[PET-MAD, harmonic (on a structure that the potential relaxed and DFT didn't)] Ag1 Au5 in P4/mmm, tetragonal: first phononic band gap edge ratio from a machine-learned interatomic potential (upper/lower, 1 when there is no gap) = 1, zero-point energy from a machine-learned potential = 15.7 meV atom⁻¹, vibrational entropy at 298 K from a machine-learning potential = 295.8 J/(mol K), harmonic heat capacity at 298 K by a learned potential = 147.6 J/(mol K)
[a learned potential, harmonic, on a structure that the potential relaxed and DFT didn't] Ru1 Se1 Sn1 in Pmn21, orthorhombic, element: Sn: first phononic band gap edge ratio from a machine-learned interatomic potential (upper/lower, 1 when there is no gap) = 1, zero-point energy from a machine-learned potential = 33.7 meV atom⁻¹, vibrational entropy at 298 K from a machine-learning potential = 93.0 J/(mol K), centroid of the Sn partial VDOS from a machine-learned force field (MLFF) = 146 cm^-1, rms displacement of Sn along one axis at 298 K from a machine-learned potential = 0.069 Å
[DFT (LDA)] O3-NaRhO2: lowest ω_opt(Γ) (< 0 if imaginary) = 187.4 cm^-1, isotropically averaged linear thermal expansion coefficient (TEC) at 300 K = 10.32 10⁻⁶/K, mean Gruneisen parameter ⟨γ⟩ (300 K) = 1.379, isobaric heat capacity C_p at T = 300 K = 77.28 J/(mol K), entropy at 298.15 K = 67.84 J/(mol K)
[a learned potential, harmonic, at constant volume, on a structure that the potential relaxed and DFT didn't] Rb1 Te2 Y1 in P63/mmc, hexagonal, element: Rb: harmonic heat capacity at 298 K by a learned potential = 97.6 J/(mol K)
[PBEsol, quasi-harmonic to first order, at constant pressure] Cu1 Li5 S3 in P3m1, trigonal: heat capacity at constant pressure at 300 K by PBEsol = 198.0 J/(mol K)
[harmonic phonons (r²SCAN+U, with PBEsol+U's Born charges)] CuMoF6 in P-1: r²SCAN+U mean phonon frequency ⟨ω⟩ = 284 cm^-1, upper limit of the r²SCAN+U phonon spectrum = 638 cm^-1, E_ZPE (r²SCAN+U) = 52.8 meV atom⁻¹, harmonic isochoric heat capacity at 298 K from r2SCAN with a Hubbard U correction = 166.4 J/(mol K)
[DFT-PBEsol] rock-salt NaCl in Fm-3m: isotropically averaged linear thermal expansion coefficient (TEC) at 300 K = 37.34 10⁻⁶/K, mean Gruneisen parameter ⟨γ⟩ (300 K) = 1.642, isobaric heat capacity C_p at T = 300 K = 50.42 J/(mol K), entropy at 298.15 K = 71.50 J/(mol K); vs lab value: linear thermal expansion coefficient = 40 10⁻⁶/K (halite, 273 to 373 K), Grüneisen parameter = 1.58 (298 K, thermodynamic Grüneisen parameter), heat capacity = 50.5 J/(mol K) (298.15 K, evaluated compilation), standard entropy = 72.13 J/(mol K) (298.15 K)
[a learned potential, harmonic, at constant volume, on a structure that the potential relaxed and DFT didn't] Pt3 Rb2 Se4 in Fmmm, orthorhombic, element: Rb: harmonic heat capacity at 298 K by a learned potential = 215.1 J/(mol K)
[PET-OMat, quasi-harmonic to first order, at constant pressure (on a structure that the potential relaxed and DFT didn't)] Br1 Pr1 in P63/mmc, hexagonal: C_p at 300 K (MLIP) = 51.8 J/(mol K)
[PET-OMAD-S (machine-learned potential)] Nb3 W1 in Fm-3m, cubic: isotropically averaged linear thermal expansion coefficient (TEC) at 300 K = 7.298 10⁻⁶/K, mean Gruneisen parameter ⟨γ⟩ (300 K) = 1.659, isobaric heat capacity C_p at T = 300 K = 96.48 J/(mol K), entropy at 298.15 K = 143.44 J/(mol K)
[r²SCAN, harmonic, at constant volume] Cd1 K1 P1 in P-6m2, hexagonal, element: K: lattice specific heat at 298 K in the harmonic approximation (r2SCAN) = 71.1 J/(mol K)
[PBEsol, harmonic] Li3Mo2N4 in R-3m: top-to-bottom frequency ratio of the lowest-lying gap in the PBEsol phonon spectrum (1 when there is no gap) = 1, harmonic ZPVE at the GGA-PBEsol level = 84.0 meV atom⁻¹, PBEsol vibrational entropy S_vib at 298 K = 113.4 J/(mol K)
[PET-OMAD-S (machine-learned potential)] NaCl-type SnSe: isotropically averaged linear thermal expansion coefficient (TEC) at 300 K = 20.57 10⁻⁶/K, mean Gruneisen parameter ⟨γ⟩ (300 K) = 2.169, isobaric heat capacity C_p at T = 300 K = 51.02 J/(mol K), entropy at 298.15 K = 95.92 J/(mol K); vs lab value: SnSe (Pnma): standard entropy = 88.7 J/(mol K) (298 K); SnSe (α, Pnma): heat capacity = 51.91 J/(mol K) (298.15 K)
[a learned potential, harmonic, on a structure that the potential relaxed and DFT didn't] Cl2 F2 Ti1 in C2/m, monoclinic: first phononic band gap edge ratio from a machine-learned interatomic potential (upper/lower, 1 when there is no gap) = 1, zero-point energy from a machine-learned potential = 48.8 meV atom⁻¹, vibrational entropy at 298 K from a machine-learning potential = 140.0 J/(mol K)
[a learned potential, harmonic, at constant volume, on a structure that the potential relaxed and DFT didn't] Ge4 La2 Nb3 in Pnma, orthorhombic, element: Ge: harmonic heat capacity at 298 K by a learned potential = 211.5 J/(mol K)
[a learned potential, harmonic, on a structure that the potential relaxed and DFT didn't] SmTlPb2 in P4/mmm, element: Sm: first phononic band gap edge ratio from a machine-learned interatomic potential (upper/lower, 1 when there is no gap) = 1, zero-point energy from a machine-learned potential = 13.0 meV atom⁻¹, vibrational entropy at 298 K from a machine-learning potential = 214.8 J/(mol K), centroid of the Sm partial VDOS from a machine-learned force field (MLFF) = 82 cm^-1, rms displacement of Sm along one axis at 298 K from a machine-learned potential = 0.111 Å
[DFT-PBEsol] rock-salt RbBr in Fm-3m, cubic: isotropically averaged linear thermal expansion coefficient (TEC) at 300 K = 39.15 10⁻⁶/K, mean Gruneisen parameter ⟨γ⟩ (300 K) = 1.606, isobaric heat capacity C_p at T = 300 K = 52.20 J/(mol K), entropy at 298.15 K = 108.16 J/(mol K); vs lab value: linear thermal expansion coefficient = 37 10⁻⁶/K (NaCl structure, 283 K, dilatometer), Grüneisen parameter = 1.45 (rock-salt, single crystal, 270 K, from measured expansion, with interpolated compressibility), heat capacity = 52.8 J/(mol K) (298.15 K, evaluated compilation), standard entropy = 110 J/(mol K) (298 K)
[PET-OMAD-S (machine-learned potential)] otavite (CdCO3): isotropically averaged linear thermal expansion coefficient (TEC) at 300 K = 10.28 10⁻⁶/K, mean Gruneisen parameter ⟨γ⟩ (300 K) = 1.211, isobaric heat capacity C_p at T = 300 K = 82.25 J/(mol K), entropy at 298.15 K = 97.95 J/(mol K); vs lab value: linear thermal expansion coefficient = 19 10⁻⁶/K (along c), heat capacity = 82.39 J/(mol K) (G0_2 (calcite type), 298.15 K), standard entropy = 105 J/(mol K) (298 K)
[PBEsol, harmonic] Ba1 N1 Nb1 O2 in P4mm, tetragonal: top-to-bottom frequency ratio of the lowest-lying gap in the PBEsol phonon spectrum (1 when there is no gap) = 1.06, harmonic ZPVE at the GGA-PBEsol level = 58.2 meV atom⁻¹, PBEsol vibrational entropy S_vib at 298 K = 117.0 J/(mol K)
[PET-OMAD-S (machine-learned potential)] antifluorite Na2O: isotropically averaged linear thermal expansion coefficient (TEC) at 300 K = 26.16 10⁻⁶/K, mean Gruneisen parameter ⟨γ⟩ (300 K) = 1.421, isobaric heat capacity C_p at T = 300 K = 69.42 J/(mol K), entropy at 298.15 K = 76.56 J/(mol K); vs lab value: heat capacity = 68.2 J/(mol K) (C1 type, 298 K), standard entropy = 75.1 J/(mol K) (298 K)
[PET-OMAD-S (machine-learned potential)] OsSi in Pm-3m: isotropically averaged linear thermal expansion coefficient (TEC) at 300 K = 8.123 10⁻⁶/K, mean Gruneisen parameter ⟨γ⟩ (300 K) = 2.386, isobaric heat capacity C_p at T = 300 K = 45.26 J/(mol K), entropy at 298.15 K = 53.66 J/(mol K)
[PET-OMAD-S (machine-learned potential)] rock-salt PbTe: isotropically averaged linear thermal expansion coefficient (TEC) at 300 K = 25.19 10⁻⁶/K, mean Gruneisen parameter ⟨γ⟩ (300 K) = 2.506, isobaric heat capacity C_p at T = 300 K = 52.20 J/(mol K), entropy at 298.15 K = 110.86 J/(mol K); vs lab value: linear thermal expansion coefficient = 19.8 10⁻⁶/K (300 K), Grüneisen parameter = 2.03 (rocksalt, X-ray diffraction), heat capacity = 50.5 J/(mol K) (298 K), standard entropy = 26.26 cal/(mol K) (altaite, 298.15 K)
[PBEsol, quasi-harmonic to first order, at constant pressure, with the electrons' part, if any] TaW3N in P4/nmm: heat capacity at constant pressure at 300 K by PBEsol = 111.5 J/(mol K)
[DFT (LDA)] fluorite-type SrCl2 in Fm-3m, cubic: lowest ω_opt(Γ) (< 0 if imaginary) = 155.7 cm^-1, isotropically averaged linear thermal expansion coefficient (TEC) at 300 K = 19.57 10⁻⁶/K, mean Gruneisen parameter ⟨γ⟩ (300 K) = 1.728, isobaric heat capacity C_p at T = 300 K = 73.80 J/(mol K), entropy at 298.15 K = 109.41 J/(mol K); vs lab value: linear thermal expansion coefficient = 21 10⁻⁶/K (298 K), heat capacity = 18.07 cal/(mol K) (α, 298 K), standard entropy = 114.9 J/(mol K) (298 K)